Simulation summary

Ac3Pd4 (No. 148)
functional: r²SCAN with the coupling to phonons
electronic heat capacity coefficient γ_el (r2SCAN functional): 12.36 mJ/(mol K²)

SrCa2Sb2 (No. 164), at 300 K
functional: r²SCAN+rVV10
a-axis lattice thermal conductivity: 2.9 W m⁻¹ K⁻¹
lattice thermal conductivity along the b axis: 2.9 W m⁻¹ K⁻¹
phonon thermal conductivity parallel to c: 3.4 W m⁻¹ K⁻¹

TaNiB2 (No. 62)
functional: r2SCAN
mean atomic volume: 9.5 Å^3/atom
lab value: volume = 9.58 Å³/atom (diffraction)

NaZr2TiF11 (No. 12)
functional: r²SCAN+U
spin splitting between the valence band edges: 5.86 eV
width of the fully spin-polarized energy window above the CBM: 0.05 eV

wurtzite gallium nitride, complex of Sn at the Ga position and interstitial H (Sn_Ga–H_i)
functional: r2SCAN
transition level (0/2+) above E_v: 1.49 eV

LuTiO3Cl (No. 12), at 600 K
functional: r2SCAN
frequency below which phonons contribute 50% of κ_L in 100 nm grains: 70 cm⁻¹
frequency below which phonons contribute 90% of κ_L in 100 nm grains: 452 cm⁻¹

GaAl4PAs4 (No. 44), at 3 GPa
functional: r2SCAN
lowest zone-centre optic mode frequency (negative when imaginary): 78.64 cm⁻¹
average high-frequency dielectric constant: 8.390
static refractive index n(0) averaged over directions: 2.897

Cu3CoCl2F6 (No. 12)
functional: r²SCAN+U
F 2p orbital occupancy per atom: 5.7
barycentre of the filled part of the F 2p band referenced to the valence band edge E_v: -3.66 eV

RuIr (No. 164), -3% biaxial strain in the (0001) plane
functional: vdW-DF
computed band-gap energy: 0.00 eV

Zn3BeSe4 (No. 121)
functional: r2SCAN
C11: 99.7 GPa
C12: 53.6 GPa
C13: 53.7 GPa
C33: 98.5 GPa
C44: 46.9 GPa
C66: 47.1 GPa

Sc2OsIr (Fm-3m), (331) surface
functional: r2SCAN
work function Φ: 4.06 eV

Pd3P2S8 (P-3m1)
functional: r²SCAN+rVV10 and r²SCAN
conduction-band Fröhlich electron–phonon coupling constant: 0.329
polaronic binding energy of a conduction electron: 15 meV
electron-polaron mass m_pol: 1.2 m_e
Fröhlich polaron coupling constant for holes: 0.399
hole-polaron binding energy E_b: 18 meV
hole polaron effective mass: 1.8 m_e

Al5P3As2 (No. 119)
functional: GFN1-xTB (tight binding)
lowest zone-centre optic mode frequency (negative when imaginary): 63.72 cm⁻¹

La6Al2O (Fm-3m)
functional: r2SCAN
modulus of elasticity in shear: 26.7 GPa
Young's modulus: 65.9 GPa
lateral contraction ratio ν: 0.24
density ρ: 5.80 g/cc
bulk modulus: 41.5 GPa
universal anisotropy index (5G_V/G_R + K_V/K_R − 6): 0.03

Ta2Rh9Cu (No. 123)
functional: r2SCAN
real part of the dielectric function at 633 nm: -6.0
absorptive part ε_2 of the complex permittivity for 633 nm light: 34

amorphous Ta0.9Be0.1O2.35 on GaN
functional: r²SCAN with hybrid band edges
remark: a learned potential made the glass; this method failed a lab check: barrier for electrons
conduction band offset (Ta0.9Be0.1O2.35 relative to GaN): 1.261 eV